First-principles data

[r²SCAN+U+rVV10] K3Ag2MnCl9 (space group P-3m1): net magnetization = 0.00 Bohr magnetons per atom
[SevenNet-0 (machine-learned potential)] BiO6PSr (space group P312, no. 149): G_VRH = 37.19 GPa, VRH-averaged elastic modulus E = 98.10 GPa, elastic constant C11 = 189.2 GPa, elastic constant C12 = 109.8 GPa, elastic constant C13 = 48.46 GPa, elastic constant C33 = 98.04 GPa
[r2SCAN] Rh-Pt-Bi compound Rh3PtBi4 (space group P2/m, no. 10): elastic tensor component C46 = -0.8 GPa
[r²SCAN+DMFT at 600 K with a fixed double counting, paramagnetic] tantalum iron boride (TaFeB3) (space group Cmcm, no. 63): gap in the paramagnetic DMFT spectral function = 0.0 eV, DMFT local moment μ_loc (instantaneous) = 1.77 μ_B, long-lived local magnetic moment (DMFT) = 0.52 μ_B
[PBEsol] ordered Mg0.25Cd0.25Hg0.5Te (space group Cm, no. 8) (remark: without LO-TO splitting): highest Γ-point phonon frequency = 247 1/cm
[r²SCAN with HSE06 band edges] half-Heusler ZrNiSn (space group F-43m), Ga on Sn's site, in the growth that favours it most: defect formation energy of the 0 charge state for E_F at the valence band edge = 0.73 eV, defect formation energy of the -1 charge state for E_F at the valence band edge = 0.76 eV
[PBEsol] rhodium platinum germanide (RhPt2Ge4) (space group C2/m, no. 12), (0 1 0) facet, 8.4 Å thick film: calculated E_gap = 0.00 eV
[r²SCAN+rVV10 with HSE06 band edges] ordered AgAlTe0.5Se1.5 (space group C2, no. 5), interstitial hydrogen atom, growth conditions most conducive to defect formation: defect formation energy at mid-gap = 1.82 eV
[HSE06] actinium bismuth sulfide (AcBi3S6) (space group P2_1/m, no. 11), tin substitutional on bismuth, 2e (0.06, 0.25, 0.16): (+1/-1) level relative to the valence band maximum = 1.09 eV, (+1/-1) level's depth below the conduction band minimum = 0.95 eV
[r²SCAN+rVV10] monoclinic Cu2GeS3 (space group Cc): calculated E_gap = 0.46 eV; vs experimental value: band gap 1.59 eV (exciton photoluminescence)
[r²SCAN+rVV10] calcium indium selenide (CaIn2Se4) (space group Cccm, no. 66): square root of the per-axis mean-square displacement (MSD) of Ca at 0 K = 0.062 Å, square root of the per-axis mean-square displacement (MSD) of In at 0 K = 0.043 Å, square root of the per-axis mean-square displacement (MSD) of Se at 0 K = 0.046 Å
[SOGGA] SbSc2Te (space group R-3m, no. 166), same cell size and shape as Sc2SbSe (remark: without LO-TO splitting): highest Γ-point phonon frequency = 277 1/cm
[r2SCAN] Sr2Hf3O8 (space group C2/m), self-trapped electron: energy gain of the trapped state over the delocalized state = 0.34 eV, level position below the CBM = 1.39 eV, distortion energy E_dist = 1.05 eV, hopping barrier = 0.08 eV
[r²SCAN+rVV10] Cs2S2SnTe (space group C2/m, no. 12): m_e* (14° from [001]) = 0.47 m_e, conduction-band effective mass along b = 0.82 m_e, electron mass in a direction 14° away from the perpendicular to the b–c plane = 1.7 m_e
[r²SCAN with HSE06 band edges] O11Se2V2 (space group C2/c, no. 15), vacant oxygen site, 8f position, fractional coordinates 0.15, 0.12, 0.91, with the compound's decomposition products as reservoirs (remark: further charges may be stable): defect formation energy at mid-gap = 0.78 eV
[r2SCAN] CdBeSe2 (space group Pmc21): optical permittivity ε_opt = 6.08, ε_ion = 3.21, optical refractive index = 2.47, birefringence magnitude = 0.082, reflectivity below the band gap = 0.179, electronic part of the polarisability (α_el) = 13.4 Å³ per formula unit
[r²SCAN+rVV10 with HSE06 band edges] AgCu2TaSe4 (space group P-42m), N on Se's site, in the growth that favours it most (remark: further charges may be stable): defect formation energy of the +1 charge state for E_F at the valence band edge = 3.27 eV, defect formation energy of the -1 charge state for E_F at the valence band edge = 3.48 eV
[r2SCAN] Sc-Rh-Zn compound Sc6RhZn2 (space group Immm, no. 71): average Sc Bader charge = 1.11 e, average Rh Bader charge = -3.23 e, average Zn Bader charge = -1.72 e
[r2SCAN] O6PdSr2Te (space group C2/m, no. 12): m_e* = 2.59 m_e
[r2SCAN] Zr5O2N5 (space group C2/m): bulk elastic modulus = 239 GPa
[LDA] aluminum nitride (AlN) (space group P4_2/mnm, no. 136): cell volume per atom = 10.6 Å^3/atom; vs experimental value: AlN (P63mc): volume 10.43 Å³/atom (diffraction)
[r2SCAN] Mg-Rh-Pt compound Mg3RhPt2 (space group P4/mmm, no. 123): L* = 86, CIELAB red-green coordinate a* = 2, yellowness (b*) = 8, chroma (C*_ab) = 9
[r²SCAN+rVV10] C7H6N4Zn (space group C2/c, no. 15): Zn phonon band center = 199 1/cm, C phonon band center = 868 1/cm, N phonon band center = 741 1/cm, H phonon band center = 1643 1/cm
[r²SCAN+rVV10 shifted to the HSE06 gap] BaSeS (space group Cmcm): calculated absorption onset energy minus bandgap = 0.19 eV, photon energy hν at the 10 per micron onset of direct absorption = 3.38 eV, direct contribution to the absorption coefficient at 589 nm = 2.3 per μm, ideal solar cell efficiency η (thickness L = 0.5 μm, direct absorption) = 19.0 %
[r2SCAN] Au (space group C2/m, no. 12), copper at a substitutional site (site 2 of 2), 1 out of 27: energy of substitution = 0.00 eV
[r²SCAN+rVV10] Ti2PtSe6 (space group C2/m), at 6 GPa: calculated E_gap = 0.00 eV
[r2SCAN] Ti-Bi compound Ti2Bi (space group I4/mmm, no. 139): bandgap calculated with spin–orbit coupling (SOC) = 0.00 eV
[LDA] nickel oxide (NiO2) (space group R-3m, no. 166), two-dimensional crystal, 2L: cleavage energy E_cl = 0.29 J/m2
[r2SCAN] AcInLi2SSe3 (space group Cm, no. 8): m_e* = 0.55 m_e
[HSE06] GePPd2Sr (space group I4mm, no. 107): lowest zone-center optical phonon frequency (negative if imaginary) = 70.96 1/cm
[r²SCAN+D3(BJ)] barium indium oxide (Ba2In2O5) (space group C2/m, no. 12): cell volume per atom = 16.9 Å^3/atom; vs experimental value: Ba2In2O5 (Ima2): volume 16.97 Å³/atom (diffraction)
[r²SCAN+rVV10] Ba-Ag-Bi compound Ba2AgBi (space group P4/mmm, no. 123): DOS at the Fermi level (SOC included) = 0.34 per eV per atom